When AsSe (P21/c) is measured, the volume is 26.63 Å³/atom (diffraction). We ran rev-vdW-DF2 on orthorhombic arsenic monoselenide [Cmcm] and found that its cell volume per atom is 22 A^3/atom.

We ran r2SCAN+SOC on tetragonal Hf1 In1 [P4/nmm] and found that its cell volume per atom is 23 A^3/atom.

When FeB-type YPt is calculated with r²SCAN, the cell volume per atom is 22 A^3/atom.

We ran optB86b-vdW on tetragonal As1 Te1 Zr1 [P4/nmm] and found that its cell volume per atom is 23 A^3/atom.

We ran r²SCAN on hexagonal Ca1 Ga3 [P6$_3$/mmc] and found that its cell volume per atom is 21 A^3/atom.

When tetragonal Al1 As3 Ni12 [P4/mmm] is calculated with r²SCAN, the cell volume per atom is 11 A^3/atom.

When rhombohedral Ag7 Cu1 [R$\bar{3}$m] (-3% (0001) biaxial strain) is calculated with r²SCAN, the cell volume per atom is 16 A^3/atom.

In experiments on B1 Cs1 Li2 S3 (Pnma), the volume is 23.10 Å³/atom (diffraction). When orthorhombic B1 Cs1 Li2 S3 [Pnma] is calculated with r²SCAN, the cell volume per atom is 23 A^3/atom.

When tetragonal As1 Br2 Sb1 Sr4 [I$\bar{4}$m2] is calculated with PET-OMat-S (machine-learned potential), the cell volume per atom is 36 A^3/atom.

When Rb2SmAcSe4 [P2/m] is calculated with r2SCAN+rVV10, the cell volume per atom is 34 A^3/atom.

When orthorhombic Ag2 K2 Se4 Ti1 [C222] is calculated with PBEsol, the cell volume per atom is 27 A^3/atom.

When cubic Au1 Co4 Zr1 [F$\bar{4}$3m] is calculated with r²SCAN, the cell volume per atom is 13 A^3/atom.